Calculated properties

TiCu2SrS4 (I222) by r2SCAN → electron mass (along c) 0.79 m_e, electron mass (along a) 2.2 m_e, electron mass (along b) 3.9 m_e
thortveitite (Sc2Si2O7) (C2/m) by r²SCAN+rVV10, averaged at 300 K → mean hole mass 3.74 mₑ
Mo2RuAl4B2 (Cmmm) by PBEsol → phonon-limited resistivity at 300 K 36.5 μΩ cm
VSnO4 (I41md) by r²SCAN+U → volume 11.0 Å³/atom
AuMg5 (P4/mmm) by LDA → lowest optical phonon at the zone centre (negative if imaginary) 76.72 cm⁻¹
Ca4ZnPb2 (R-3m), on the lattice of Ca4HgPb2 by N12 → shear modulus (Hill average) 19.00 GPa, Young's modulus (Hill average) 46.29 GPa, elastic constant C11 53.78 GPa, elastic constant C12 15.83 GPa, elastic constant C13 12.67 GPa, elastic constant C33 56.68 GPa
NH4RbBr2 (I41/amd) by r2SCAN → calculated least direct gap 4.65 eV
Ag5Au4Zn2 (P2/m) by r2SCAN → resistivity times mean free path along worst axis 17.6 ×10⁻¹⁶ Ω m²
CdSbS2Cl (Pnma), antisite Sb on the Cd sublattice (SbCd) by HSE06 → transition level above valence band (+3/+1) 0.43 eV, transition level below conduction band (+3/+1) 1.98 eV
Al3CoTi3Si2 (P-62m) by r2SCAN → permittivity at 633 nm (ε1) 6.1, permittivity at 633 nm (ε2) 21
WO3 (tungstic oxide) (P21/c), W 4f7/2 core level by HSE06 → binding energy from the valence band top 32.51 eV
GaFe4Hf5 (P4/mmm) by LDA (remark: without LO-TO splitting) → highest zone-center phonon frequency 238 cm-1
In2ZnMg6 (P42/mnm) by r2SCAN → field gradient Vzz (Zn) -1.64 ×10²¹ V/m², field gradient's asymmetry (Zn) 0.90, quadrupole coupling size (Zn) 4.83 MHz, highest NQR line (Zn) 1.30 MHz, field gradient Vzz (In) 3.03 ×10²¹ V/m², field gradient's asymmetry (In) 0.12
Al6MgO10 (Cm) by r2SCAN → refractive indices for light polarised (at θ = 34° from z and φ = 0° from x) 1.717, refractive indices for light polarised (at θ = 56° from z and φ = 180° from x) 1.719, refractive indices for light polarised (along b) 1.720; vs experiment: Al6MgO10 (spinel, Fd-3m): refractive index = 1.7266 (at 589 nm, synthetic, MgO.3Al2O3)
Ti2CrIr (P4/mmm), 193Ir Mössbauer spectrum by r2SCAN → isomer shift against Ir metal (Ir) 1.78 mm/s
Mn0.5Fe0.5SiO3 (P21/c), random alloy by r²SCAN+U → mean sizes of spin moments in atomic spheres (Fe) 3.42 μB, mean sizes of spin moments in atomic spheres (Mn) 4.18 μB
Sr2VMoO6 (I4/mmm) by r²SCAN+U → net magnetic moment 0.00 μB/atom
Sn3GaNi4La2 (P-4m2) by r2SCAN → formation energy -0.57 eV/atom
P63/mmc C(0001) on R3c LiTaO3(11-20) by r²SCAN+rVV10 → shortest distance across 2.93 Å, interface dipole -0.38 eV
Mg2Sc2Ag3 (R-3m), (10-11) surface, 8.1 Å film by HSE06 → density of states within about 0.2 eV of the Fermi level 0.504 states/eV per atom
FeRhS4 (P21/c) by r²SCAN + SOC → orbital moments (spins along b, Fe) 0.006 μB
AgAlTe0.75S1.25 (I-42d), random alloy by HSE06 → calculated band gap 2.13 eV
MnSO4F (C2/c) by HSE06 → sizes of the largest moments within atomic spheres (Mn) 3.35 μB
Ca2Co3Au (R-3m), -2% biaxial strain in the (10-10) plane by PBEsol → lowest optical phonon at the zone centre (negative if imaginary) 111.7 cm⁻¹
LaSrAsSe (R3m), N substitutional on Se (NSe) by r²SCAN+rVV10 with HSE06 band edges → transition level above valence band (0/-1) 0.03 eV, transition level below conduction band (0/-1) 1.33 eV
Ti3Fe2Cu (P4/mmm) by PBEsol (remark: doubtful: two programs disagree under PBEsol) → refractive index at 589 nm 3.983, extinction coefficient at 193 nm 2.277
LaTeF (P-6m2) by r2SCAN → electrons per atom (filled shells, La 5d) 1.5, band centre from the valence band top (filled shells, La 5d) -3.43 eV, electrons per atom (filled shells, La 4f) 0.2, band centre from the valence band top (filled shells, La 4f) -2.56 eV, electrons per atom (filled shells, Te 5s) 1.7, band centre from the valence band top (filled shells, Te 5s) -10.14 eV
AlPt6Ba2Si (R-3m) by r2SCAN → nearest neighbours (Pt–Si) 2.41 Å, nearest neighbours (Pt–Al) 2.54 Å, nearest neighbours (Ba–Pt) 3.28 Å
FeZnMg14O16 (Pmmm) by r²SCAN+U → elastic constant (C44) 139 GPa, elastic constant (C55) 139 GPa, elastic constant (C66) 138 GPa
InLa2Ge2 (P4/mbm) by r2SCAN → plasma frequency 3.07 eV, rms Fermi velocity 4.54 ×10⁵ m/s, resistivity times mean free path 24.6 ×10⁻¹⁶ Ω m², lowest plasma frequency 2.53 eV, highest plasma frequency 3.94 eV, resistivity times mean free path along best axis 14.5 ×10⁻¹⁶ Ω m²
D022 TaPd3 (I4/mmm) by r2SCAN → formation energy -0.48 eV/atom; vs experiment: formation enthalpy = -144.4 kJ/mol, or -0.3742 eV/atom (direct synthesis calorimetry at 1473 K)
Pt2NiNb (Pmmn) by r2SCAN → elastic constant (C11) 418 GPa, elastic constant (C12) 153 GPa, elastic constant (C13) 205 GPa, elastic constant (C22) 469 GPa, elastic constant (C23) 162 GPa, elastic constant (C33) 402 GPa